Computed values

tetragonal SrIr2GaSi in P4/nmm by r2SCAN -> shear modulus G 62.5 GPa, Young's modulus 164 GPa, Poisson ratio 0.31, theoretical density 10.5 g/cm³, bulk modulus (K) 146 GPa, universal anisotropy index (5G_V/GR + KV/KR − 6) 0.09
rhombohedral BaCa2LaIn4 in R-3m by r2SCAN -> shear modulus G 18.9 GPa, Young's modulus 48.4 GPa, Poisson ratio 0.28, theoretical density 5.35 g/cm³, bulk modulus (K) 36.1 GPa, universal anisotropy index (5G_V/GR + KV/KR − 6) 2.0
tetragonal ordered YIn0.25Al0.75 in P4/mmm by r2SCAN -> shear modulus G 34.9 GPa, Young's modulus 88.8 GPa, Poisson ratio 0.27, theoretical density 4.74 g/cm³, bulk modulus (K) 65.0 GPa, universal anisotropy index (5G_V/GR + KV/KR − 6) 3.5
cubic Ba2ZnSn in Fm-3m by r2SCAN -> shear modulus G 18.6 GPa, Young's modulus 45.3 GPa, Poisson ratio 0.22, theoretical density 5.19 g/cm³, bulk modulus (K) 26.6 GPa, universal anisotropy index (5G_V/GR + KV/KR − 6) 0.09
B20 nickel monosilicide in P2_13 by r2SCAN -> shear modulus G 45.8 GPa, Young's modulus 128 GPa, Poisson ratio 0.40, theoretical density 6.48 g/cm³, bulk modulus (K) 203 GPa, universal anisotropy index (5G_V/GR + KV/KR − 6) 1.5 [observed: bulk modulus 161 GPa (powder, diamond anvil cell XRD at room temperature); NiSi (Pnma): Young's modulus 132 GPa (average in polycrystalline thin film); NiSi (orthorhombic, Pnma): density 5.92 g/cm³ (theoretical density)]
orthorhombic ScZnGaSi in Pmmm by r2SCAN -> shear modulus G 46.5 GPa, Young's modulus 119 GPa, Poisson ratio 0.28, theoretical density 5.40 g/cm³, bulk modulus (K) 90.3 GPa, universal anisotropy index (5G_V/GR + KV/KR − 6) 0.20
monoclinic KGdP4O12 in C2/c by r2SCAN -> shear modulus G 30.1 GPa, Young's modulus 70.3 GPa, Poisson ratio 0.17, theoretical density 3.56 g/cm³, bulk modulus (K) 34.2 GPa, universal anisotropy index (5G_V/GR + KV/KR − 6) 0.53
monoclinic CaMn3N3 in P2_1/m by r2SCAN -> shear modulus G 75.9 GPa, Young's modulus 183 GPa, Poisson ratio 0.20, theoretical density 5.06 g/cm³, bulk modulus (K) 102 GPa, universal anisotropy index (5G_V/GR + KV/KR − 6) 0.15